Calculated properties

formula; space group; system; method; remark; result; expt.
Cl8S; P1, #1; -; rev-vdW-DF2; -; formation energy -0.26 eV/atom; -
H6Li2MnO6; R3, #146; -; r²SCAN+rVV10; the magnetic order is undecided; magnetic moment 0.20 μB/atom; -
Sr defect in Ga20In16N36 (layer thickness 10 nm); -; -; HSE06 multiphonon and radiative capture coefficients in Shockley-Read-Hall statistics; -; log10 of the SRH lifetime -7.54 s; -
As2CuLi5; Pmmn, #59; -; r²SCAN+rVV10; -; volume 15.2 Å³/atom; -
LiH; Fm-3m; -; PET-OMAD-S (machine-learned potential); -; "shear modulus (Hill average) 37.60 GPa; Young's modulus (Hill average) 84.45 GPa; elastic constant C11 87.02 GPa; elastic constant C12 12.49 GPa; elastic constant C44 37.83 GPa; highest zone-centre vibration of the computed cell 986.3 cm⁻¹"; shear modulus 35.6 GPa (polycrystal, 298 K, 7Li isotope, ultrasound), Young's modulus 76 GPa (polycrystal, 298 K, 7Li isotope, ultrasound), C11 63.6 GPa (single crystal, ultrasonic sound velocity), C12 15 GPa (single crystal, ultrasonic), C44 46.37 GPa (B1, single crystal, 298 K)
Nb4PN2Cl2; R3m; -; DFT-PBE; -; formation energy -1.00 eV/atom; -
Hg2SO4; Pmma; -; evGW0 from PBE; -; least direct gap by evGW0 4.66 eV; -
rhombohedral FeLaO3; -; -; revPBE; -; largest spin moment on one atom 3.560 μB; FeLaO3 (Pnma): ordered moment 4.6 μB (for Fe)
rock-salt BaTe; Fm-3m, #225; -; DFT-r2SCAN; -; electron effective mass 0.39 m_e; -
BeCl4LiRb; Ama2, #40; -; DFT-PBE; -; calculated band gap 5.65 eV; -
AcGeIn; Cmcm, #63; -; the learned potential PET-MAD, at its own relaxed structure and not DFT's; -; "volume in a learned potential, at its own relaxed structure 30.65 Å³ per atom; formation energy in a learned potential, at its own relaxed structures -0.539 eV per atom; energy above rivals in a learned potential, at its own relaxed structures 87 meV per atom"; -
Zr2InN; P63/mmc; -; PET-MAD-S 1.6 (machine-learned potential); -; volume 17.6 Å³/atom; -
ZnTe with 10^19.3 phosphorus dopant atoms per cubic centimetre, synthesized at 1000 °C with the anion share set to 0.4; -; -; VASP (PBEsol with hybrid band edges); -; "log10 of the holes per cm³ 19.29; acceptor level 0.0447 eV; log10 of the compensating charge per cm³ 17.5; supersaturation 0.0347 eV"; -
ordered W0.5Mo0.5Te2; Cm, #8; 2D sheet, 2-layer-thick film; r²SCAN+rVV10; -; cleavage energy 0.36 J/m2; -
thortveitite-type O7Si2Y2; -; -; MACE-MPA-0 (machine-learned potential); -; "shear modulus (Hill average) 57.62 GPa; Young's modulus (Hill average) 151.0 GPa; energy relative to the P21/m structure -12.71 meV/atom; Poisson's ratio (Hill average) 0.310; longitudinal speed of sound in a polycrystal 7.348 km/s; transverse speed of sound in a polycrystal 3.853 km/s"; shear modulus 65 GPa, Young's modulus 170 GPa, Poisson's ratio 0.32
Cd4Sr; I4/mmm, #139; wavelength: 300, thickness: 10; DFT-PBEsol; -; "yellowness b* 9; chroma C* 16; share of sunlight that a flat surface absorbs 27 %; transmittance of daylight through a film 10 nm thick 47 %; width of the hyperbolic range of photon energy 0.00 eV; contrast of the reflectance between polarisations at 300 nm 4 points"; -
LiO4ScTi; Pmc21, #26; -; DFT-r2SCAN; -; formation energy -3.31 eV/atom; -
WMoTe2Se2; -; sheet; Stillinger-Weber (force field); -; energy of mixing from WMoSe4 and WMoTe4 as such sheets 26.08 meV/atom; -
Ge2LiN3; Cmc21, #36; -; DFT-HSE06; -; magnetic moment 0.00 μB/atom; -
MgAu2SiO4; P-3m1; neutral Mg vacancy, 32-atom cell, from the pure elements; DFT-PBE; -; formation energy 7.59 eV; -
Co2PdNi4; R-3m; +1.2% biaxial strain in the (0001) plane; PET-OMat-S (machine-learned potential); -; "energy relative to the unstrained cell 4.017 meV/atom; mean in-plane stress, positive in tension 4.512 GPa"; -
diamond-cubic Ge; -; P = 6 GPa; DFT-PBEsol; -; bulk modulus 95 GPa; Ge (diamond cubic, Fd-3m) at ambient pressure: bulk modulus 75.8 GPa
Bi2Sb4Se3Te6; C2/m, #12; 2D sheet, 2-layer-thick film; PET-OMat-S+D3(BJ) (machine-learned potential); -; cleavage energy 0.39 J/m2; -
AuLaPb; F-43m, #216; -; DFT-PBE; -; "density 10.11 g/cm³; energy above competing phases -77 meV/atom; cohesive energy 4.16 eV/atom; states at Fermi level 0.02 per eV per atom"; -
AlBa4Si3; C2/m, #12; -; DFT-r2SCAN; -; "density 4.12 g/cm³; energy above competing phases 20 meV/atom; cohesive energy 3.68 eV/atom; states at Fermi level 0.45 per eV per atom"; -
Ag2O6RuSb; C2, #5; -; DFT-r2SCAN; -; magnetic moment 0.00 μB/atom; -
LiBiO2; P4mm; -; DFT-HSE06; -; calculated least direct gap 2.46 eV; -
CuKLa2S3Te; Cmcm, #63; -; DFT-HSE06; -; calculated least direct gap 1.33 eV; -
Rb2Mn7Se8; C2; -; r²SCAN+rVV10; -; "density 4.05 g/cm³; energy above competing phases 39 meV/atom; cohesive energy 3.83 eV/atom"; -
CoMnSn2Th; I4/mmm, #139; -; DFT-r2SCAN; -; calculated band gap 0.00 eV; -
GeTe4Zr; Cmc21, #36; -; r²SCAN+D4; -; "density 6.14 g/cm³; energy above competing phases -34 meV/atom"; -
GdMn2; Cmcm, #63; -; DFT-r2SCAN; -; formation energy -0.04 eV/atom; -